First-principles data

Mo4ZnAlC2 [P-6m2] by DFT-r2SCAN -> real part of the dielectric constant at a wavelength of 633 nm 0.17, imaginary part of the relative permittivity at 633 nm 17
Ni(001)/Pb-terminated PbTiO3(100) interface by r2SCAN+rVV10 -> equilibrium interface separation d_eq 2.12 Å
Li2CN2 [I4/mmm], interstitial N, in the growth that favours it most by r2SCAN with HSE06 band edges -> defect formation energy with E_F halfway between the VBM and CBM 4.78 eV
cubic NiSnGe (nickel tin germanide) [F-43m] by HISS -> DOS within ~0.2 eV of E_F 0.278 states/eV per atom, ⟨v_F⟩ 10.91 10⁵ m/s
monoclinic Ag-Cu-Cd compound AgCuCd4 [C2/m] by DFT-PBEsol -> bulk modulus K 88 GPa
trigonal lithium hexafluorosilicate [P321] by DFT-r2SCAN -> effective e_33 along the optimum direction 0.08 C m⁻², max. longitudinal piezo coefficient d 1.1 pC/N, highest shear-mode piezoelectric charge coefficient 3.9 pC/N, magnitude of d_h 0.0 pC/N, longitudinal piezoelectric g constant maximised over direction 20.8 mV m/N, square of the maximum thickness-mode electromechanical coupling factor 0.1 %
hexagonal Y3AgGeS7 [P63] by DFT-r2SCAN -> density-of-states mass of conduction electrons 1.8 m_0, effective density of states at the conduction band edge at 300 K 5.9e+19 cm⁻³, energy difference between the first and second conduction bands 0.29 eV, valence-band hole effective mass 0.99 m_0, valence-band density-of-states effective mass 1.7 m_0, valence band effective density of states N_v at 300 K 5.4e+19 cm⁻³
triclinic ordered Sb2Se2.625S0.375 [P-1] by r2SCAN+rVV10 -> theoretical E_g^dir (with SOC) 1.12 eV
P31c Si3N4(10-10) on P4/nmm SnO(001) by r2SCAN+rVV10 with HSE06 band edges -> valence band offset ΔE_v (positive if lower in SnO) -1.77 eV, conduction band offset ΔE_c (positive if lower in SnO) 4.13 eV
monoclinic CoSi3P3 [P21] by DFT-r2SCAN -> average on-site force constant of Co 279 N/m, average on-site force constant of Si 213 N/m, average on-site force constant of P 229 N/m
rhombohedral Zn2FeV3O8 (zinc iron vanadium oxide) [R-3m] by r2SCAN+U -> net magnetization 0.1 μ_B/atom
Sr2CeS4 [Pbam] by r2SCAN+rVV10 -> single-crystal elastic constant C44 28.2 GPa, single-crystal elastic constant C55 30.2 GPa, single-crystal elastic constant C66 25.2 GPa
hexagonal MgCdZnSe3 (magnesium cadmium zinc selenide) [P63mc], at 6 GPa by DFT-HSE06 -> mean atomic volume 24 Å³/atom
orthorhombic Tl2GeTe4 [Pnma], temperature: 300 by Boltzmann equation in PET-MAD, on a structure that the potential relaxed and DFT didn't -> MLIP-BTE average phonon linewidth normalized by frequency at 300 K 9.72 %
cubic Sr-Mg-Ga compound Sr2MgGa [Fm-3m] by DFT-r2SCAN -> Ga 4s orbital occupancy per atom 1.7, centroid of the occupied Ga 4s PDOS (E_F = 0) -5.54 eV, Ga 4p orbital occupancy per atom 3.4, centroid of the occupied Ga 4p PDOS (E_F = 0) -0.94 eV
tetragonal Nb-Mo-Ru-Ag compound Nb2MoRu4Ag [P4/mmm], Mo_Nb^× (8-fold site), 32-atom cell by r2SCAN+SOC -> DOS within ~0.4 eV of E_F 0.692 states/eV per atom
MoNi5Zn4 [P4/mmm] by DFT-r2SCAN -> ΔE_f -0.2 eV/atom
Au2BiSb2 [R-3m] by r2SCAN+rVV10 -> DOS at E_F with SOC 0.45 per eV per atom
cubic In3(PO4)2 [I-43d], small electron polaron by DFT-r2SCAN -> E_ST 0.73 eV, E_c − E_t 1.77 eV, structural distortion energy ΔE_dist 1.04 eV
tetragonal Mn-Co compound MnCo3 [P4/mmm] by DFT-r2SCAN -> magnetic moment at the Mn site 3.45 Bohr magnetons; vs experiment: Co0.75Mn0.25 (alloy, Fm-3m): ordered moment = 0.21 μB (for Mn, average moment)
rhombohedral Ta4C2N [R-3m] by DFT-r2SCAN -> intensity reflection coefficient at 450 nm 50 %, intensity reflection coefficient at 550 nm 54 %, intensity reflection coefficient at 633 nm 52 %, intensity reflection coefficient at 650 nm 52 %
TlInCuCl2Br2 [Cmcm] by DFT-PBEsol -> mean In–neighbor distance (9 nearest neighbors) 3.271 Å
Li2O2 [Immm], holes by HSE06 + SOC -> absolute Seebeck coefficient S(T = 300 K) at doping level N = 1e+18 cm⁻³ 605 uV/K, absolute Seebeck coefficient S(T = 300 K) at doping level N = 1e+19 cm⁻³ 407 uV/K, absolute Seebeck coefficient S(T = 300 K) at doping level N = 1e+20 cm⁻³ 218 uV/K, absolute Seebeck coefficient S(T = 300 K) at doping level N = 1e+21 cm⁻³ 77 uV/K
tetragonal ordered Ba0.25Sr0.75NiSi [I4mm] by PET-MAD-S 1.6 (machine-learned potential) -> lowest Γ-point phonon frequency excluding acoustic modes (imaginary reported as negative) 76.49 1/cm
trigonal Cr2UO6 (chromium uranium oxide) [P-31m] by r2SCAN+U -> magnitude of m_s(Cr) with SOC 2.36 Bohr magnetons
triclinic Ca2Cr(PO4)2·2H2O [P-1] by r2SCAN+U -> EFG V_zz (Ca) -1.69 ×10²¹ V/m², asymmetry parameter η of the Ca EFG tensor 0.88, magnitude of e²qQ/h at the Ca site 1.66 MHz, highest pure quadrupole resonance frequency of calcium 0.327 MHz, EFG V_zz (Cr) -4.11 ×10²¹ V/m², asymmetry parameter η of the Cr EFG tensor 0.16
SrZnO2 [R-3m], +1% biaxial strain in the (10-10) plane by DFT-r2SCAN -> lattice parameter along the a axis 3.792 Å, lattice parameter c 18.06 Å, crystal density 4.057 g cm⁻³, mean distance to the closest neighbouring atom 1.943 Å, shortest Sr nearest-neighbour distance 2.529 Å, longest Sr–X distance (X = first-shell neighbor) 2.541 Å
tetragonal LaPd2SiP [I4mm] by DFT-r2SCAN -> L* value 72, CIELAB red-green coordinate a* -1, CIELAB yellow-blue coordinate b* -1, chroma in the CIE L*a*b* colour space 1
amorphous zirconium hafnium aluminum oxide (Hf/(Zr+Hf+Al) = 0.35, Al/(Zr+Hf+Al) = 0.26) by r2SCAN+rVV10 (remark: a learned potential made the glass) -> mass per unit volume 6.555 g cm⁻³, elastic modulus 147.267 GPa, mean coordination of the cations 6.043, average bond length 2.058 Å, energy of formation -3.576 eV/atom
tetragonal V-Mn-Al compound VMnAl2 [P4/mmm], +3% biaxial strain in the (001) plane, other dimensions held by DFT-r2SCAN -> DOS within ~0.2 eV of E_F 0.592 states/eV per atom, spin polarization near the Fermi level -31.50 %, maximum local spin moment 3.385 Bohr magnetons
rhombohedral Rb2Zn3PuF12 (rubidium zinc plutonium fluoride) [R-3m] by DFT-r2SCAN -> magnitude of m_s(Pu) with SOC 3.48 Bohr magnetons, net spin moment μ_S from a spin-orbit calculation 3.86 μB per formula unit
Au7Zn2Ga2 [C2/m] by DFT-r2SCAN -> real part of the dielectric constant at a wavelength of 633 nm -14, imaginary part of the relative permittivity at 633 nm 22